Lu
Ionization potential: 5.43 eV

Pr
Ionization potential: 5.47 eV

Pu
Ionization potential: 6.03 eV

Sm
Ionization potential: 5.64 eV